Experimental results

formula	unit cell volume (measured)
GaSe (hexagonal, c = 23.86 polytype, R3m, hexagonal axes, 12 atoms per cell)	289 Å³, or 24.09 Å³ per atom
Ba2NiAg2(SeO)2 (I4/mmm, 18 atoms per cell, 5 K, powder neutron diffraction)	352.4 Å³, or 19.58 Å³ per atom
AgSbO3 (ilmenite, R-3, hexagonal axes, 30 atoms per cell, powder)	409.7 Å³, or 13.66 Å³ per atom
AlCr2Co (F-43m, Z = 4, room-temperature XRD)	193.5 Å³, or 12.09 Å³ per atom
Pt (fcc, Fm-3m, 4 atoms per cell, powder X-ray diffraction)	60.36 Å³, or 15.09 Å³ per atom
Mn (α, cI58, I-43m, 58 atoms per cell, 298 K)	710.2 Å³, or 12.24 Å³ per atom
Ce3InO (Pm-3m, 5 atoms per cell, X-ray powder diffraction)	124.8 Å³, or 24.95 Å³ per atom
Sr2CuO3 (orthorhombic, linear Cu-O chains, Immm, 12 atoms per cell, powder X-ray diffraction)	174.1 Å³, or 14.50 Å³ per atom
Ag5Pb2O6 (P-31m, Z = 1, diffraction)	196.7 Å³, or 15.13 Å³ per atom
Li3As (Na3As type, P63/mmc, Z = 2)	129.4 Å³, or 16.18 Å³ per atom
Co2FeSi (Fm-3m, Z = 4, bulk)	179.4 Å³, or 11.21 Å³ per atom
MoSe2 (2H hexagonal, P63/mmc, Z = 2, powder, 300 K, X-ray pair distribution function refinement)	121 Å³, or 20.16 Å³ per atom
Ca (γ, bcc, Im-3m, 2 atoms per cell)	89.92 Å³, or 44.96 Å³ per atom
YAl2 (Fd-3m, 24 atoms per cell, X-ray diffraction)	486.3 Å³, or 20.26 Å³ per atom
SnSc3C (cubic antiperovskite, Pm-3m, 5 atoms per cell)	92.1 Å³, or 18.42 Å³ per atom
ZnTe (cubic, F-43m, 8 atoms per cell)	227.3 Å³, or 28.41 Å³ per atom
C2H7O4N4SCl (P-1, Z = 2, 295 K, diffraction)	419.6 Å³, or 11.04 Å³ per atom
CsCuS4 (P212121, 24 atoms per cell, diffraction)	615 Å³, or 25.62 Å³ per atom
BaF2 (cubic, Fm-3m, Z = 4, 300 K)	238.3 Å³, or 19.86 Å³ per atom
TbTe (NaCl type, Fm-3m, Z = 4)	227.2 Å³, or 28.40 Å³ per atom
SbCl5 (P63/mmc, 12 atoms per cell, diffraction)	378 Å³, or 31.50 Å³ per atom
NbSi2 (hexagonal, P6222, Z = 3, powder, X-ray diffraction)	130.8 Å³, or 14.53 Å³ per atom
YbAl3 (Pm-3m, 4 atoms per cell)	74.25 Å³, or 18.56 Å³ per atom
ZnTeH8N4 (P21, Z = 4, 293 K, diffraction)	603.7 Å³, or 10.78 Å³ per atom
Au2Pb (cubic Laves phase, Fd-3m, Z = 8, 300 K, x-ray diffraction)	495.7 Å³, or 20.65 Å³ per atom
LuTc2 (MgZn2 type (C14), P63/mmc, 12 atoms per cell)	213.3 Å³, or 17.78 Å³ per atom
PdB2O4 (CuB2O4 type, I-42d, 84 atoms per cell, single crystal)	777.4 Å³, or 9.25 Å³ per atom
SnMo6Cl14 (Pn-3, Z = 4, 293 K, diffraction)	2173 Å³, or 25.87 Å³ per atom
H12RuSN4Cl2O2 (Pnma, Z = 4, 90 K, diffraction)	930.2 Å³, or 10.57 Å³ per atom
Mn3V2Si3O12 (Ia-3d, Z = 8, diffraction)	1656 Å³, or 10.35 Å³ per atom
UVAgO6 (P21/c, 36 atoms per cell, diffraction)	504.2 Å³, or 14.01 Å³ per atom
CHN5 (Pbca, 56 atoms per cell, 293 K, diffraction)	622.1 Å³, or 11.11 Å³ per atom